[r2SCAN+rVV10] Bi1.429Sb2.571GeTe7 (P-3m1, No. 164), disordered solid solution: cell volume per atom = 32.4 A^3/atom
[DFT-r2SCAN] Hf5Ge3 (P63/mcm, No. 193): cell volume per atom = 18.9 A^3/atom
[r2SCAN+rVV10] C7H7AgO3S (P21/c): cell volume per atom = 9.9 A^3/atom
[r2SCAN+rVV10] C12H20O5 (C2, No. 5): cell volume per atom = 8.0 A^3/atom
[DFT-r2SCAN] Ta3AuAl2C (Fd-3m, No. 227): cell volume per atom = 14.8 A^3/atom
[DFT-r2SCAN] La2PdPtCu (P21/m, No. 11): cell volume per atom = 22.9 A^3/atom
[DFT-HSE06] MnCo4Ga3 (R-3m), -2.4% biaxial strain in the (0001) plane (remark: doubtful: the run may have ended in a false, metastable or unconverged electronic or spin state): cell volume per atom = 12.7 A^3/atom
[DFT-PBEsol] Cd2Ga2Sn3 (P-1, No. 2): cell volume per atom = 23.7 A^3/atom
[DFT-r2SCAN] BiNiSe (Pmn21, No. 31): cell volume per atom = 20.8 A^3/atom
[DFT-PBEsol] Rb (I41/amd, No. 141): cell volume per atom = 90.3 A^3/atom; vs expt.: Rb (Im-3m): volume 88.70 Å³/atom (90 K, diffraction)
[PET-OMAD-S (machine-learned potential)] Sr3PtAl2InGe2 (Amm2, No. 38): cell volume per atom = 22.9 A^3/atom
[DFT-r2SCAN] Co2ZrGe (Fm-3m): cell volume per atom = 13.7 A^3/atom